{"compound": "Sn3SiO8", "space_group": "Immm, #71", "method": "r2SCAN", "orientationally averaged effective hole mass (harmonic average) [m_e]": 1.408}
{"compound": "Na2AgAsCl6", "space_group": "R3, #146", "method": "HSE06", "calculated Eg [eV]": 3.17}
{"compound": "Rh2Te3", "space_group": "R-3c, #167", "method": "PBEsol", "PBEsol (∂P/∂T)_V at 300 K [MPa/K]": 2.28, "PBEsol magnitude of the mean linear thermal expansivity at T = 300 K [ppm/K]": 7.0}
{"compound": "SbP", "space_group": "Aem2, #39", "system": "2D sheet, 3 ML", "method": "PBE+D3(BJ)", "cleaving energy [J/m^2]": 0.78}
{"compound": "WS2", "system": "2D sheet, 2L, θ = 180°, S atop S", "method": "optB88-vdW", "bilayer binding energy [J/m^2]": 0.301}
{"compound": "TlPdF3", "space_group": "Pm-3m", "system": "transition: Néel", "method": "r2SCAN linear response, mean field", "molecular-field Néel point from a linear-response calculation [K]": 1039}
{"compound": "3C-GeC", "method": "PBEsol", "volume [A^3/atom]": 11.9}
{"compound": "OsP2O", "space_group": "P21/m, #11", "method": "r2SCAN", "volume [A^3/atom]": 14.6}
{"compound": "AlAs", "system": "+1.5% equibiaxial strain in (110), other strain components zero", "method": "r2SCAN+D3(BJ)", "lowest zone-centre optic mode frequency (negative when imaginary) [cm⁻¹]": 349.9}
{"compound": "Zn3SeS2", "space_group": "Imm2, #44", "method": "PBE", "volume [A^3/atom]": 21.3}
{"compound": "alpha-Sn", "system": "ε_[110] = -1.6%, uniaxial", "method": "PBEsol", "volume [A^3/atom]": 34.5, "experimental value": "unstrained Sn (Fd-3m): volume = 34.19 Å³/atom (diffraction)"}
{"compound": "MoSe2", "system": "2D sheet, bilayer, 180° twist, Se on top of Mo", "method": "rev-vdW-DF2", "calculated Eg^dir [eV]": 1.468}
{"compound": "CaZn3O4", "space_group": "P-43m", "method": "SevenNet-l3i5 (machine-learned potential)", "formation energy from the elements [eV atom⁻¹]": -1.74}
{"compound": "CuTh2Te6", "space_group": "P21/m, #11", "method": "r2SCAN+rVV10", "volume [A^3/atom]": 31.1}
{"compound": "Nb3VFe4Sb4", "space_group": "P-43m, #215", "method": "PET-OMAD-S (machine-learned potential)", "Hill-averaged shear modulus GH [GPa]": 65.38, "E_Hill [GPa]": 174.6, "ω_max(Γ) of the simulation cell [cm⁻¹]": 313.4, "mixing energy relative to NbFeSb and VFeSb in the F-43m structure [meV atom⁻¹]": 7.106, "νH": 0.335, "polycrystalline longitudinal elastic wave velocity vl [km/s]": 5.535}
{"compound": "beta-AgI", "space_group": "P63mc", "system": "at 1 GPa", "method": "CHGNet 0.3.0 (machine-learned potential)", "remark": "doubtful: it relaxed to a cell whose proportions differ from the given one's by over 8%; without LO-TO splitting", "ω_max(Γ) [cm⁻¹]": 102, "experimental value": "AgI (P63mc): highest zone-centre phonon = 112 cm⁻¹ (nanostructure, Raman scattering)"}